Computed values

| compound | space group | system | experimental value | method | average volume per atom [Å3/atom] |
|---|---|---|---|---|---|
| Hf3NbRu2 | P4/mmm | - | - | r²SCAN | 17.9 |
| Ni3AlSn | P2/m | - | - | r²SCAN | 13.5 |
| Ca8Ni3Pt | Pm | -1.6% uniaxial deformation along [001] | - | PBEsol | 27.8 |
| LuNpO3 | Pnma | - | - | r2SCAN+U | 14.3 |
| Pb4Zr3TiO12 | Pm | - | - | r²SCAN | 14.2 |
| CuTcO4 | I-4 | - | - | r2SCAN+U | 20.3 |
| Sn3Ge12Si | R3m | - | - | r²SCAN | 24.9 |
| B2 TiRu | - | -1.5% uniaxial deformation along [111] | unstrained TiRu (Pm-3m): volume = 14.47 Å³/atom (diffraction) | HSE06 | 14.2 |
| Y2In3PuTe6 | C2/m | - | - | r2SCAN+rVV10 | 33.6 |
| PbSn2Se3 | Immm | - | - | r²SCAN | 28.0 |
| Zr6AlSn2 | P-62m | - | - | r²SCAN | 22.5 |
| Sr3Ga3Ge2TaO14 | P321 | biaxial ε∥ = +3%, (0001) plane | - | r2SCAN+D3(BJ) | 13.9 |